First-principles data

emplectite BiCuS2
functional: PET-OMat-S+D3(BJ) (machine-learned potential)
mean phonon thermal conductivity κph at a temperature of 300 K: 2.779 W m-1 K-1
average lattice thermal conductivity of the isotopically pure crystal at room temperature: 2.785 W m-1 K-1
experiment: thermal conductivity = 0.5 W/(m K) (300 K)

ordered Ga0.5Al0.5N [P-4m2, tetragonal], at 5 GPa
functional: PET-MAD-S 1.6+D3(BJ) (machine-learned potential)
mean phonon thermal conductivity κph at a temperature of 300 K: 130.5 W m-1 K-1
lattice thermal conductivity κ⊥ (normal to c) at room temperature: 148.5 W m-1 K-1
lattice thermal conductivity parallel to c (300 K): 94.43 W m-1 K-1
average lattice thermal conductivity of the isotopically pure crystal at room temperature: 142.4 W m-1 K-1

1T-hafnium(IV) sulfide
functional: r²SCAN+D3(BJ)
mean phonon thermal conductivity κph at a temperature of 300 K: 13.94 W m-1 K-1
lattice thermal conductivity κ⊥ (normal to c) at room temperature: 19.41 W m-1 K-1
lattice thermal conductivity parallel to c (300 K): 2.995 W m-1 K-1
average lattice thermal conductivity of the isotopically pure crystal at room temperature: 14.05 W m-1 K-1

magnesium carbodiimide [R-3m, rhombohedral], +1% uniaxial strain along [0001]
functional: PBEsol
remark: doubtful
mean phonon thermal conductivity κph at a temperature of 300 K: 24.07 W m-1 K-1
lattice thermal conductivity parallel to c (300 K): 27.94 W m-1 K-1

RbBiO2 [C2/c]
functional: PBEsol
remark: doubtful
mean phonon thermal conductivity κph at a temperature of 300 K: 1.697 W m-1 K-1
average lattice thermal conductivity of the isotopically pure crystal at room temperature: 1.700 W m-1 K-1

B2AsP [R3m, rhombohedral], 4 + 4 superlattice
functional: r²SCAN
mean phonon thermal conductivity κph at a temperature of 300 K: 298.7 W m-1 K-1
lattice thermal conductivity κ⊥ (normal to c) at room temperature: 400.3 W m-1 K-1
lattice thermal conductivity parallel to c (300 K): 95.37 W m-1 K-1
average lattice thermal conductivity of the isotopically pure crystal at room temperature: 323.7 W m-1 K-1

zinc-blende ZnSe [F-43m, cubic]
functional: PBEsol
mean phonon thermal conductivity κph at a temperature of 300 K: 19.94 W m-1 K-1
average lattice thermal conductivity of the isotopically pure crystal at room temperature: 21.00 W m-1 K-1
experiment: thermal conductivity = 18 W/(m K) (cubic, single crystal)

K2LiSb (potassium lithium antimonide) [R3m, rhombohedral]
functional: PET-MAD-S 1.6 (machine-learned potential)
remark: doubtful
mean phonon thermal conductivity κph at a temperature of 300 K: 1.106 W m-1 K-1
lattice thermal conductivity κ⊥ (normal to c) at room temperature: 1.212 W m-1 K-1
lattice thermal conductivity parallel to c (300 K): 0.895 W m-1 K-1
average lattice thermal conductivity of the isotopically pure crystal at room temperature: 1.119 W m-1 K-1